DFT results

Q: What does r2SCAN with spin–orbit coupling give for BaLaMnS4 (Cmcm)?
A: The magnetocrystalline anisotropy energy per unit volume is 0.064 MJ/m³, the magnetic anisotropy energy (MAE) is 0.066 meV per magnetic atom, the magnetocrystalline anisotropy field μ₀H_A is 0.57 T, the κ (magnetic hardness) is 1.01, the upper limit of the energy product is 16 kJ/m³ and the spin contribution to the magnetization is 0.28 T.

Experimentally, CrNdO3 (Pnma) has a volume of 11.33 Å³/atom (diffraction).
Q: What does r2SCAN+U give for perovskite CrNdO₃?
A: The mean atomic volume is 11.6 Å^3/atom.

Task: estimate the r2SCAN result for Ga₄Pd₂NiSr (R3̄m).
Answer: Ga 4p electron count per atom (filled states) 2.3 and occupied Ga 4p band center relative to the Fermi level -3.42 eV

Task: estimate the PET-OMat-S (machine-learned potential) result for Cd₃Mg₃Se₂Te₄ (Cm).
Answer: isotropic shear modulus μ (Hill approximation) 14.01 GPa, Hill Young's modulus E_H 37.35 GPa, highest Γ-point phonon frequency of the simulation cell 270.4 cm^-1, Voigt-Reuss-Hill Poisson ratio ν_VRH 0.333, polycrystalline longitudinal elastic wave velocity v_l 3.508 km s⁻¹ and transverse wave speed c_T in a polycrystalline solid 1.754 km s⁻¹

Q: What does r2SCAN+U give for V₈Sr₁₆O₃₁ (P1)?
A: The C44 is 81.0 GPa, the C55 is 68.9 GPa, the C66 is 70.5 GPa, the C14 is -1.4 GPa, the C15 is 3.6 GPa and the C16 is 3.2 GPa.

Task: estimate the r2SCAN+rVV10 result for CaPTe₃ (P2₁/c).
Answer: mean atomic volume 30.7 Å^3/atom

When unstrained ZnGaInO4 (R-3m) is measured, the band gap is 3.27 eV (powder, optical gap).
Task: estimate the r2SCAN+D3(BJ) result for ZnGaInO₄ (R3m) ((0001) in-plane biaxial strain of -1%).
Answer: calculated minimum direct band gap 1.724 eV

Q: What does r2SCAN with HSE06 band edges give for Fe on Cu's site in sulvanite Cu3VS4 (P-43m) (in the growth that favours it most)?
A: The formation energy (charge +1, Fermi level at VBM) is -0.21 eV, the formation energy (charge 0, Fermi level at VBM) is 0.05 eV and the formation energy (charge -1, Fermi level at VBM) is 1.93 eV.

Task: estimate the r2SCAN result for IrSnTe (P2₁).
Answer: energy above hull (E_hull) 17 meV per atom, cohesive energy 4.60 eV atom⁻¹, ρ 10.68 g/cm³ and ΔE_f with SOC -0.366 eV atom⁻¹

Task: estimate the r2SCAN+U result for MnLaO₄ (P2₁/c).
Answer: ratio of bulk modulus to shear modulus 2.50, longitudinal wave speed c_L 5.55 km s⁻¹, shear sound velocity 2.84 km s⁻¹, mean sound velocity v_m 3.18 km s⁻¹, Θ_D 396 K and minimum phonon thermal conductivity 1.1 W/m-K

Task: estimate the PET-OMat-S (machine-learned potential) result for NiCoNbSi₂ (I4̄m2).
Answer: lowest zone-center optical phonon frequency (negative if imaginary) 155.6 cm^-1

Q: What does r2SCAN+rVV10 give for Na3LaAc2Te6 (C2/m)?
A: The Te 5s electron count per atom (filled states) is 1.7, the tellurium 5s band centre (filled states only, valence band top at zero) is -9.68 eV, the Te 5p electron count per atom (filled states) is 4.7 and the tellurium 5p band centre (filled states only, valence band top at zero) is -1.29 eV.

Q: What does r2SCAN give for CoPN₂ (Fdd2)?
A: The E_form is -0.19 eV atom⁻¹.

Measurements on Na2PdC2 (P-3m1) find a smallest direct gap of 2.09 eV (powder, diffuse reflectance).
Q: What does HSE06 give for Na2PdC2 (P-3m1)?
A: The calculated E_g is 1.54 eV.

Task: estimate the r2SCAN result for Au₂PdMg₈ (C2/m).
Answer: absorption cross section per particle volume (C_abs/V) for a small sphere immersed in water, 400 to 700 nm 16 μm²/μm³ and absorption cross section per particle volume (C_abs/V) for a small sphere immersed in water, 700 to 1350 nm 3.2 μm²/μm³

Task: estimate the r2SCAN result for the (001) surface of RuSbS (P21/c) (ending in Sb over S).
Answer: mean tensile surface stress (τ_11 + τ_22)/2 0.4 N/m